Calculated properties

crystal & symmetry & theory & result & lab value \\
\hline
Cs$_{2}$FeF$_{4}$ & I4/mmm, #139 & r2SCAN+U & D$_{calc}$ 4.85 g/cc; decomposition energy (negative if stable) -39 meV per atom & - \\
Na$_{2}$BiSb & P2$_{1}$/c, #14 & r2SCAN+rVV10 & D$_{calc}$ 5.21 g/cc; cohesive energy 2.29 eV/atom & - \\
ordered In$_{0.5}$Al$_{0.5}$F$_{2}$ & C2/c, #15 & r2SCAN+rVV10 & D$_{calc}$ 4.61 g/cc; decomposition energy (negative if stable) 22 meV per atom; cohesive energy 4.87 eV/atom & - \\
Cd$_{2}$OBr$_{2}$ & I$\bar{4}$m2, #119 & r²SCAN & D$_{calc}$ 5.06 g/cc; decomposition energy (negative if stable) 124 meV per atom; cohesive energy 2.55 eV/atom & - \\
LuMg2InTe5 & P3m1 & r2SCAN+rVV10 & D$_{calc}$ 5.95 g/cc; decomposition energy (negative if stable) 53 meV per atom; cohesive energy 3.56 eV/atom & - \\
Na$_{2}$Cu$_{7}$S$_{8}$ & R$\bar{3}$m, #166 & r²SCAN & D$_{calc}$ 4.30 g/cc; decomposition energy (negative if stable) 12 meV per atom; cohesive energy 3.59 eV/atom; DOS at the Fermi level 0.41 per eV per atom & - \\
gamma2′-AuCd & - & PBEsol & D$_{calc}$ 14.09 g/cc; average nearest-neighbor distance 2.891 Å; length of lattice vector a 4.810 Å; lattice parameter b 3.065 Å; unit cell dimension c 4.947 Å; avg. NN distance at the Au site (12 neighbors) 2.960 Å & a = 4.76 Å (β', oP4, on the paper's own axes); AuCd (trigonal, P31m): density = 14.02 g/cm³ (298 K, X-ray density, X-ray diffraction) \\
MgV4O5 & C2/m & r²SCAN & D$_{calc}$ 5.27 g/cc; decomposition energy (negative if stable) 32 meV per atom; cohesive energy 5.82 eV/atom & - \\
chernovite-(Y) (yttrium arsenate) & - & PBEsol & D$_{calc}$ 4.815 g/cc; average nearest-neighbor distance 1.805 Å; length of lattice vector a 7.064 Å; unit cell dimension c 6.298 Å; avg. NN distance at the As site (4 neighbors) 1.709 Å & density = 4.866 g/cm³ (chernovite, single crystal, calculated from X-ray cell), a = 7.046, c = 6.289 Å (single crystal, single-crystal X-ray diffraction) \\
Cs$_{3}$YV$_{2}$O$_{8}$ & P$\bar{3}$m1, #164 & r2SCAN+rVV10 & D$_{calc}$ 4.54 g/cc; decomposition energy (negative if stable) -24 meV per atom; cohesive energy 5.65 eV/atom & - \\
WOsAl$_{2}$Si$_{2}$ & P4/mmm, #123 & r²SCAN & D$_{calc}$ 9.81 g/cc; decomposition energy (negative if stable) 55 meV per atom; cohesive energy 5.85 eV/atom; DOS at the Fermi level 0.11 per eV per atom & - \\
Li$_{3}$AuS$_{2}$ & P4$_{2}$/mcm, #132 & r2SCAN+rVV10 & D$_{calc}$ 4.53 g/cc; decomposition energy (negative if stable) 21 meV per atom; cohesive energy 3.61 eV/atom & - \\
PaPtGa & Pnma, #62 & r²SCAN & D$_{calc}$ 14.00 g/cc; decomposition energy (negative if stable) 6 meV per atom; cohesive energy 5.88 eV/atom; DOS at the Fermi level 0.43 per eV per atom & - \\
ordered K$_{0.5}$Li$_{0.5}$AuI$_{2}$ & I222, #23 & r2SCAN+rVV10 & D$_{calc}$ 5.57 g/cc; cohesive energy 2.76 eV/atom & - \\
greenockite (cadmium sulphide) & - & r2SCAN+rVV10 & D$_{calc}$ 4.79 g/cc; decomposition energy (negative if stable) -395 meV per atom; cohesive energy 2.99 eV/atom & density = 4.82 g/cm³ (300 K), cohesive energy = 2.84 eV per atom (heats of formation) \\
Y3RhAl5 & R3m & r²SCAN & D$_{calc}$ 4.77 g/cc; decomposition energy (negative if stable) 2 meV per atom; cohesive energy 4.69 eV/atom; DOS at the Fermi level 0.51 per eV per atom & - \\
PdZrTe$_{4}$ & Pc, #7 & r²SCAN & D$_{calc}$ 6.51 g/cc; decomposition energy (negative if stable) 77 meV per atom; cohesive energy 3.77 eV/atom; DOS at the Fermi level 0.16 per eV per atom & - \\
L12 Pd$_{3}$Au & - & r²SCAN & D$_{calc}$ 13.76 g/cc; decomposition energy (negative if stable) 0 meV per atom; cohesive energy 3.99 eV/atom; DOS at the Fermi level 1.03 per eV per atom & - \\
Na3AlAs2 & Ibam & r²SCAN & D$_{calc}$ 2.83 g/cc; decomposition energy (negative if stable) -42 meV per atom; cohesive energy 2.76 eV/atom & density = 2.8 g/cm³ (orthorhombic, calculated from lattice parameters, X-ray) \\
ordered Hf$_{0.5}$Ti$_{1.5}$AlC & P3m1, #156 & PBEsol & D$_{calc}$ 5.799 g/cc; average nearest-neighbor distance 2.311 Å; length of lattice vector a 3.096 Å; unit cell dimension c 13.80 Å; avg. NN distance at the Ti site (3 neighbors) 2.105 Å & - \\
SrPd$_{2}$Ge$_{2}$ & I4/mmm, #139 & r²SCAN & D$_{calc}$ 7.422 g/cc; average nearest-neighbor distance 2.696 Å; length of lattice vector a 4.398 Å; unit cell dimension c 10.31 Å; avg. NN distance at the Sr site (16 neighbors) 3.387 Å & a = 4.42, c = 10.104 Å (ThCr2Si2 type, X-ray powder diffraction) \\
Hf$_{4}$ZrTi & P$\bar{6}$m2, #187 & r²SCAN & D$_{calc}$ 11.00 g/cc; decomposition energy (negative if stable) 30 meV per atom; cohesive energy 5.95 eV/atom; DOS at the Fermi level 0.67 per eV per atom & - \\
Ag2SnGeSe4 & I222 & r2SCAN+rVV10 & D$_{calc}$ 6.11 g/cc; decomposition energy (negative if stable) 56 meV per atom; cohesive energy 3.32 eV/atom & - \\
PdSi$_{2}$Se$_{5}$ & Pm, #6 & optB86b-vdW & D$_{calc}$ 4.69 g/cc; decomposition energy (negative if stable) 68 meV per atom & - \\